First-principles data

When orthorhombic CsPbBr3 in Pnma is calculated with DFT (PBEsol), the lowest zone-center optical phonon frequency (negative if imaginary) is 18.68 cm-1, the average ε∞ is 4.087 and the n_avg (long-wavelength limit, mean over directions) is 2.022.
When an excess electron self-trapped as a small polaron in BaZnO2 in P3121 is calculated with r2SCAN meta-GGA (remark: no self-trapped carrier was found), the E_trap is 0.00 eV.
We ran DFT (PBEsol) on ordered Hf0.5Ti0.5O2 in P4/nmm and found that its formation energy per atom is -3.2 eV per atom. In the lab, HfTiO4 (orthorhombic alpha-PbO2 type, disordered, Pbcn) shows a formation enthalpy of -2034 kJ/mol (powder, 298 K, oxide-melt solution calorimetry with tabulated oxide enthalpies).
We ran GW (G₀W₀@r2SCAN) on AgZn2GaTe4 in I-42m and found that its calculated Eg is 1.9 eV.